Hf2Pd (I4/mmm), (001) surface | PBE | electron work function 4.38 eV
BiFeO3 (P41) | r2SCAN+U | ρ_calc 7.65 g cm⁻³ | formation energy ΔE_cp relative to the most competing phases 9 meV per atom; vs measured: BiFeO3 (rhombohedral R3c): density = 8.33 g/cm³ (powder, X-ray density, XRD Rietveld)
LiSn2C4 (Amm2) | PBE+D2 | computed band-gap energy 0.00 eV
NaAlF4 (C2/m) | r²SCAN | cell volume per atom 13.8 Å³/atom; vs measured: NaAlF4 (Cmcm): volume = 11.84 Å³/atom (diffraction)
MgGeP2 (P41212) | r²SCAN | computed direct band gap 1.94 eV; vs measured: MgGeP2 (sphalerite, F-43m): band gap = 2.0 eV
TiW (Pm-3m), -2.4% uniaxial strain along [111] | SevenNet-0 (machine-learned potential) | cell volume per atom 15.7 Å³/atom
zinc-blende AlAs (F-43m), -1% (111) biaxial strain | B3LYP | computed lowest direct band-gap energy E_dir 3.501 eV; vs measured: unstrained AlAs (zinc blende, F-43m): smallest direct gap = 2.9 eV (photoresponse of surface barrier contact)
Cs4MnS4 (P2/m) | r²SCAN | ρ_calc 3.57 g cm⁻³ | formation energy ΔE_cp relative to the most competing phases 84 meV per atom | E_coh 3.14 eV atom⁻¹